chromium silicon telluride (CrSiTe3) (R-3) by PBE0 -> net magnetic moment μ 0.60 μB/atom; vs experiment: saturation moment per atom = 0.572 μB (single crystal, 2 K, SQUID magnetometry)
HgTl4F4 (I4/m) by r²SCAN+rVV10 -> mean atomic volume 22.0 Å³ per atom